Calculated properties

Crystal; Symmetry; System; Functional; Average volume per atom [Å³ per atom]; experiment
Au5Ag; P-62m; -; r2SCAN; 18; -
PtVHf2; #225; -; PBEsol; 17; -
RuCo3Lu2; #166; spin-paired calculation; r2SCAN; 15; -
ordered AuMg0.5Zn0.5; #123; -; MACE-MPA-0 (machine-learned potential); 17; -
Ir5BeZn2GaAl; P4mm; -; r2SCAN; 13; -
HgMo3; #223; -; PBEsol; 16; -
ordered Hf0.5Ti0.5Se2; #8; -; rVV10; 24; -
ZnK2O2; #139; -; PET-OMat-S (machine-learned potential); 21; -
strontium indium sulfide (SrIn2S4); #97; -; r2SCAN+D3(BJ)-ATM; 26; SrIn2S4 (Fddd): volume = 25.66 Å³/atom (diffraction)
SnNaI3; #62; -; HSE06; 40; -
TaW10Mo3As; P4mm; -; r2SCAN; 16; -
Ga2Pt8Ge; #12; -; r2SCAN; 16; -
BaSrZn4Bi4; P4/mmm; 1 + 1 superlattice; PBEsol; 27; -
C10H6S2; #2; P = 1.5 GPa; r2SCAN+D3(BJ); 10; C10H6S2 (P-1) at ambient pressure: volume = 11.80 Å³/atom (298 K, diffraction)
AuSr2O2Br; #166; -; PET-OMAD-S (machine-learned potential); 23; -
Y4RuAg3; P4/mmm; -; r2SCAN; 23; -